With a dielectric-dependent hybrid with spin–orbit coupling, we obtain for the AgTaO₃/Ba₀.₅Sr₀.₅Sn₀.₅Ti₀.₅O₃ heterojunction grown on AgTaO₃(001) a hole barrier from AgTaO₃ into Ba₀.₅Sr₀.₅Sn₀.₅Ti₀.₅O₃ of 0.818 eV, a theoretical bandgap of AgTaO₃ of 3.324 eV and a theoretical bandgap of Ba₀.₅Sr₀.₅Sn₀.₅Ti₀.₅O₃ of 5.313 eV.
Calculations on Al1 Bi1 Ca2 O6 (space group P2₁/c) with r²SCAN yield a root-mean-square displacement of aluminum atoms along a at 298 K of 0.064 angstrom, an rms vibrational amplitude of Al in the b direction at 298 K of 0.063 angstrom, a root-mean-square displacement of aluminum along the c axis at 298 K of 0.061 angstrom, a root-mean-square displacement of oxygen atoms along a at 298 K of 0.079 angstrom, an rms vibrational amplitude of O in the b direction at 298 K of 0.080 angstrom and a root-mean-square displacement of oxygen along the c axis at 298 K of 0.080 angstrom.
With r²SCAN, we obtain for Ga4 Ir1 Mg1 (space group Pmma) a bulk resistivity times mean free path along the axis where the product is largest of 34.7 ×10⁻¹⁶ Ω m².
Calculations on Ag1 As4 Ba4 Li3 (space group Imm2) (fixed Ba₄Li₃AgP₄ cell) with GGA-PBEsol yield a lowest optical-branch frequency at the BZ center (negative for an imaginary mode) of 69.13 cm-1.
Calculations on the (10-11) surface of La2MnIr3 (space group R-3m) (ending in half a plane of Ir over La) with r²SCAN yield a work function φ of 2.89 eV.
Calculations on the (101̄) surface plane of Ag1 Se4 Sn2 Y1 (space group P2/m) (top layer a half-occupied layer of AgSnSe₂, then YSnSe₂) with r²SCAN+rVV10 yield an out-of-plane displacement of outer selenium atoms (positive away from the slab centre) of -0.05 angstrom, an out-of-plane displacement of outer silver atoms (positive away from the slab centre) of -0.53 angstrom and an out-of-plane displacement of outer tin atoms (positive away from the slab centre) of -0.22 angstrom.
With r²SCAN, we obtain for Pd2 Ru3 Sc6 (space group Immm) a θD from the mean sound velocity of 327.7 K.
With r²SCAN+rVV10, we obtain for GaSn5Te6 (space group C2/m) a Te 5s orbital occupancy per atom of 1.8, a barycentre of the filled part of the Te 5s band referenced to the Fermi energy of -11.37 eV, a Te 5p orbital occupancy per atom of 4.3 and a barycentre of the filled part of the Te 5p band referenced to the Fermi energy of -2.92 eV.
Calculations on Mn on In's site in In2AlP3 (space group I-4m2) with r²SCAN, against HSE06's band edges yield an acceptor transition level relative to the valence band maximum of 0.59 eV and an energy separation between the deepest defect level and the nearest band edge of 0.59 eV.
Calculations on FePt3Zn (space group C2/c) with r²SCAN yield an average atomic basin volume of iron from Bader analysis of 9.7 Å^3, an average atomic basin volume of platinum from Bader analysis of 17.5 Å^3 and an average atomic basin volume of zinc from Bader analysis of 10.0 Å^3.
With r²SCAN+rVV10, we obtain for Ca4 S3 (space group R3̄m) an exfoliation energy per unit area of 99.1 meV Å⁻², an exfoliation energy per atom of 195 meV per atom, a single-layer electronic density of states at the Fermi energy of 0.49 per eV per atom, a Φ_monolayer of 3.90 eV and an out-of-plane distance between a layer's outermost nuclei of 9.93 angstrom.
With r²SCAN+U, we obtain for Fe4 O12 Sr1 Y3 (space group Pm) an EFG Vzz (Sr) of -5.43 ×10²¹ V/m², an asymmetry parameter of the electric field gradient at Sr of 0.48, an unsigned quadrupole coupling constant (QCC) of Sr of 40.0 MHz and a highest NQR transition frequency for Sr of 6.54 MHz.
With r²SCAN, we obtain for LaIr4Ge2 (space group P42/mnm) an EFG Vzz (La) of -7.43 ×10²¹ V/m², an asymmetry parameter of the electric field gradient at La of 0.10, an unsigned quadrupole coupling constant (QCC) of La of 37.0 MHz, a highest NQR transition frequency for La of 7.92 MHz, an EFG Vzz (Ge) of 5.05 ×10²¹ V/m² and an asymmetry parameter of the electric field gradient at Ge of 0.05.
Calculations on Ag1 Ca2 Cu1 La2 Pd2 (space group Cm) with HSE yield an isotropic aggregate VP of 3.532 km/s, a shear sound speed (polycrystalline) of 1.789 km/s and a θD from the mean sound velocity of 201.8 K.
With r²SCAN+rVV10, we obtain for N3 O9 Tb1 (space group P2₁/c) a cell volume per atom of 12.2 Å3/atom.
Calculations on Cl2 Cs1 O3 Se1 Y1 (space group P2₁/c) with r²SCAN+rVV10 yield a one-dimensional r.m.s. amplitude of vibration of cesium atoms at 298 K of 0.186 angstrom, a one-dimensional r.m.s. amplitude of vibration of yttrium atoms at 298 K of 0.111 angstrom, a one-dimensional r.m.s. amplitude of vibration of selenium atoms at 298 K of 0.114 angstrom, a one-dimensional r.m.s. amplitude of vibration of chlorine atoms at 298 K of 0.184 angstrom and a one-dimensional r.m.s. amplitude of vibration of oxygen atoms at 298 K of 0.145 angstrom.
With r²SCAN+rVV10, we obtain for As2 Sb1 Se3 Y6 (space group C2/m) an unsigned quadrupole coupling constant (QCC) of As of 10.3 MHz and a highest NQR transition frequency for As of 5.25 MHz.
With GGA-PBEsol, we obtain for RbLiCu2Br4 (space group I222) a direction-averaged hole mass mh (harmonic mean) of 1.180 m_e, a polycrystalline shear modulus in the Voigt-Reuss-Hill approximation of 5.03 GPa, a Hill-averaged Young's modulus of 13.12 GPa, a Hill-averaged Poisson ratio of 0.305 and an isotropic aggregate VP of 2.136 km/s.
Calculations on Bi2 Br1 Rh1 Se4 (space group C2/m) with r²SCAN+rVV10 yield a Rh–Se nearest-neighbor distance of 2.53 angstrom, a Bi–Se nearest-neighbor distance of 2.77 angstrom and a Bi–Br nearest-neighbor distance of 3.19 angstrom.
Experiment gives FeAsO4 (P21/c) a volume of 12.36 Å³/atom (diffraction). Calculations on monoclinic FeAsO₄ with r²SCAN+rVV10 yield a cell volume per atom of 12.3 Å3/atom.
With r²SCAN+rVV10, we obtain for Rb3BaCe2S6 (space group C2/m) a compression modulus of 39 GPa.
Experimentally, Cu3(AsO4)2 (P21/c) has a volume of 11.37 Å³/atom (diffraction). Calculations on lammerite (Cu₃(AsO₄)₂) (space group P2₁/c) with r²SCAN+U yield a cell volume per atom of 11.2 Å3/atom.
With r²SCAN+rVV10, we obtain for P-3m1 Ta2C(01-11) on Pnma Ni2Si(100) a W_sep of 3.99 J/m², a shortest film–substrate distance of 1.83 angstrom and a work function of Ta₂C minus that of Ni₂Si of -0.02 eV.
Calculations on Al2 Pt5 Sc1 (space group I4/mmm) with r²SCAN yield a Sc 3d projected DOS at the Fermi level (states/eV per Sc atom) of 0.18, a Pt 5d projected DOS at the Fermi level (states/eV per Pt atom) of 0.12 and an Al 3p projected DOS at the Fermi level (states/eV per Al atom) of 0.14.